Simulation summary

[revTPSS] orthorhombic molybdenum monoboride: volume = 10 Å³ per atom [observed: MoB (I41/amd): volume 10.23 Å³/atom (diffraction)]
[BEEF-vdW] monoclinic CoPdB₂ (cobalt palladium boride) (space group No. 14), +2% axial strain in the [010] direction: calculated band gap = 0.0 eV
[hybrid DFT (HSE06)] hexagonal LaPtP (lanthanum platinum phosphide) (space group No. 187): volume = 21 Å³ per atom
[DFT (r2SCAN)] Hf2MnIr (space group P4/mmm): reflectance (450 nm) = 54 %, reflectance (550 nm) = 48 %, reflectance (633 nm) = 48 %, reflectance (650 nm) = 48 %
[r2SCAN+SOC] trigonal MgPdF₆ (magnesium palladium fluoride) (space group No. 163), hole transport (remark: The holes are so heavy that they may hop rather than move in bands, which the calculation assumes): highest power factor over relaxation time (300 K) = 18 ×10¹⁰ W/(m K² s), highest power factor over relaxation time (600 K) = 19 ×10¹⁰ W/(m K² s), highest power factor over relaxation time (900 K) = 17 ×10¹⁰ W/(m K² s)
[DFT (r2SCAN)] rhombohedral ordered Hf₀.₂₅Zr₀.₇₅N (space group No. 166): daylight through a 10 nm film = 65 %, width of hyperbolic range = 0.00 eV, mean interband ε2 from 800 to 2500 nm = 6.0
[MEAM (force field)] MnCoNi2 (space group Pmmm): bulk modulus = 182 GPa
[DFT (PBEsol)] hexagonal Nb₄SnC₃ (niobium tin carbide) (space group No. 194): formation energy = -0.6 eV per atom
[r2SCAN+rVV10] Eu2CdZn (space group P4/mmm): shear modulus = 25 GPa, Young's modulus = 61 GPa
[DFT (r2SCAN)] tetragonal intermetallic Hf₂FePd (space group No. 123): resistivity times mean free path along worst axis = 26.4 ×10⁻¹⁶ Ω m²
[r2SCAN+rVV10] Ge3F8 (space group P21/c): hole mass (along b) = 2.3 m_e, hole mass (at 7° from the normal to the ab plane) = 2.5 m_e, hole mass (at 7° from a) = 8.6 m_e
[r2SCAN+rVV10] PbF₂(111)/Bi₂S₃(100) interface: work of separation = 0.368 J/m², shortest distance across = 2.51 Å, interface dipole = -0.0109 eV
[r2SCAN+rVV10] GaAl3BP5 (space group R3m), +2% biaxial strain in the (0001) plane, other dimensions held: energy relative to the unstrained cell = 10.33 meV/atom, mean in-plane stress, positive in tension = 4.258 GPa
[DFT (r2SCAN)] orthorhombic MnCoCuGe₂ (manganese cobalt copper germanide) (space group No. 51): shear modulus = 73 GPa, Young's modulus = 186 GPa
[DFT (r2SCAN)] La6CuAu5 (space group Immm): nearest neighbours (La–Au) = 3.19 Å, nearest neighbours (La–Cu) = 3.23 Å
[DFT (r2SCAN)] Zr3NbN (space group Pm-3m): unscreened plasma energy of free electrons = 4.72 eV, lowest plasmon = 12.88 eV, plasmonic quality −ε1/ε2 at 633 nm = 0.19, sunlight absorbed by an opaque piece = 40 %, daylight through a 10 nm film = 23 %, mean interband ε2 from 800 to 2500 nm = 37